Simulation summary

[r²SCAN+U] FeInVF6 (C2, monoclinic): Néel temperature = 5.1 K, T_MF = 16 K, Curie–Weiss θ = 6.5 K, spin-wave bandwidth = 5.3 meV, highest magnon speed = 0.47 km/s
[r2SCAN meta-GGA] Mg6MnSe8 (Fm-3m, cubic): average electron effective mass = 0.66 mₑ
[r2SCAN meta-GGA] Na2NiS2 (Ibam) (remark: not the ground state): density of states within about 0.2 eV of the Fermi energy = 0.401 states/eV per atom, spin polarisation near the Fermi level = -91.44 %, highest spin magnetic moment among all atomic sites = 1.294 Bohr magnetons
[r2SCAN meta-GGA] Sc3Mg4Al (Immm, orthorhombic): dimensionless electron–phonon coupling (EPC) strength λ = 0.26, percentage of the electron-phonon coupling constant λ from the three lowest branches = 30 %, critical temperature for superconductivity = 0.00 K, superconducting critical temperature T_c (anisotropic calculation) = 0.00 K, phonon-enhanced Sommerfeld coefficient = 16 mJ/(K² mol of formula units), DOS at E_F summed over both spin channels = 0.68 per eV per atom
[r2SCAN meta-GGA] LuCu5 (F-43m, cubic): V/N = 13.7 Å³ per atom
[r2SCAN meta-GGA] Ag2MgGeO4 (I-4, tetragonal): average on-site IFC (Ag) = 46 N/m, average on-site IFC (Mg) = 215 N/m, average on-site IFC (Ge) = 564 N/m, average on-site IFC (O) = 232 N/m
[r2SCAN meta-GGA] Ti2NbSnN (Cmcm, orthorhombic): reflectance at a wavelength of 450 nm = 44 %, reflectance at a wavelength of 550 nm = 46 %, reflectance at a wavelength of 633 nm = 52 %, reflectance at a wavelength of 650 nm = 53 %
[r2SCAN meta-GGA] LiSiB6 (Cmce, orthorhombic): density = 2.35 g/cm^3, formation energy with respect to competing phases = -66 meV/atom, atomization energy per atom = 5.65 eV/atom
[r2SCAN meta-GGA] Y8GeSe4S3 (R-3m, rhombohedral): orbital-resolved DOS at E_F for Y 4d (eV⁻¹ per Y atom) = 0.66, orbital-resolved DOS at E_F for Ge 4s (eV⁻¹ per Ge atom) = 0.005, orbital-resolved DOS at E_F for Ge 4p (eV⁻¹ per Ge atom) = 0.12, orbital-resolved DOS at E_F for Se 4p (eV⁻¹ per Se atom) = 0.084, orbital-resolved DOS at E_F for S 3p (eV⁻¹ per S atom) = 0.052
[r2SCAN meta-GGA] LiBSe3 (P-1): V/N = 23.5 Å³ per atom
[r2SCAN meta-GGA] Sr2Cu3AlGe4 (P-4m2): plasma energy ħω_p = 4.5 eV, rms Fermi velocity = 0.72 ×10⁶ m/s, logarithmic moment ω_ln of the Eliashberg function = 14 meV, α²F(ω)/ω-weighted RMS phonon energy = 17 meV, product λ⟨ω²⟩ of electron-phonon coupling strength and mean-square phonon energy = 98 meV², phonon energy at 50% of the integrated e-ph coupling strength λ = 14 meV
[r2SCAN meta-GGA] L21 Co2FeAl, (1 1 1) facet, terminated by half a plane of Co over Al: WF = 4.23 eV
[r²SCAN+SOC] Ba2TiSi2O8 (P4bm, tetragonal), holes: Seebeck coefficient at 300 K and a carrier concentration of 1e+18 cm⁻³ = 760 μV K⁻¹, Seebeck coefficient at 300 K and a carrier concentration of 1e+19 cm⁻³ = 561 μV K⁻¹, Seebeck coefficient at 300 K and a carrier concentration of 1e+20 cm⁻³ = 363 μV K⁻¹, Seebeck coefficient at 300 K and a carrier concentration of 1e+21 cm⁻³ = 161 μV K⁻¹
[r²SCAN shifted to the HSE06 gap] CsTlCO3 (C2/m): photon energy at which the direct absorption coefficient reaches 1 μm⁻¹ = 4.19 eV, computed absorption onset relative to the band gap = 0.04 eV, photon energy at which the direct absorption coefficient reaches 10 μm⁻¹ = 4.96 eV, coefficient of direct absorption for 589 nm light = 0.00 per μm, limiting efficiency of a 0.5-micrometre-thick solar cell based on the direct absorption spectrum = 0.0 %
[r²SCAN+rVV10] KBe2NpBr8 (R-3, rhombohedral): energy above the ground-state hull = 63 meV/atom, atomization energy per atom = 3.62 eV/atom, density = 4.41 g/cm^3, DFT+SOC formation energy = -1.477 eV/atom
[r2SCAN meta-GGA] ScCu2Au8 (C2/m, monoclinic): Sc 3d orbital occupancy per atom = 1.9, centroid of the occupied Sc 3d PDOS (E_F = 0) = -3.04 eV, Cu 3d orbital occupancy per atom = 9.8, centroid of the occupied Cu 3d PDOS (E_F = 0) = -2.33 eV, Au 5d orbital occupancy per atom = 9.7, centroid of the occupied Au 5d PDOS (E_F = 0) = -4.68 eV
[r2SCAN meta-GGA] Y4RuIn2 (C2/m, monoclinic): real permittivity ε′ at 633 nm = -1.8, ε_2 at 633 nm = 17
[r2SCAN meta-GGA] Li3GaGeO5 (Pna2_1, orthorhombic): electron effective mass m_n* (density of states) = 0.49 mₑ, CB effective density of states at 300 K = 8.5e+18 per cm³, splitting between the lowest and second-lowest conduction bands = 0.38 eV, hole mass = 15 mₑ, density of states effective mass of holes = 24 mₑ, hole effective density of states (Nv) at 300 K = 3e+21 per cm³
[r2SCAN meta-GGA] Lu3Ir2Ge3 (Cmcm, orthorhombic): V/N = 19.0 Å³ per atom [measured: volume = 19.00 Å³/atom (diffraction)]
[r2SCAN meta-GGA] ScSn (I41/amd): small-sphere absorption in water over the 400–700 nm range = 10 μm²/μm³, small-sphere absorption in water over the 700–1350 nm range = 4.4 μm²/μm³
[r2SCAN meta-GGA] MnCoGa2 (P4/mmm, tetragonal), (1 0 0) facet, terminated by Co (out of MnCo) over 2 Ga: WF = 4.23 eV
[r²SCAN+rVV10] C16H12BrNO (P-1, triclinic): stiffness matrix element C44 = 9.6 GPa, stiffness matrix element C55 = 7.9 GPa, stiffness matrix element C66 = 7.3 GPa, stiffness matrix element C14 = 1.3 GPa, stiffness matrix element C15 = -0.3 GPa, stiffness matrix element C16 = -1.4 GPa
[r²SCAN+U] Mg2FeMoO6 (P1, triclinic): effective electron mass at 9° to the [110] direction = 2.1 mₑ, effective electron mass at 11° to the [1−10] direction = 2.9 mₑ, electron m* at 6° relative to the a–b plane normal = 15 mₑ
[r²SCAN+rVV10] Hg4BeSe5 (I-4, tetragonal): enthalpy of formation = -0.35 eV/atom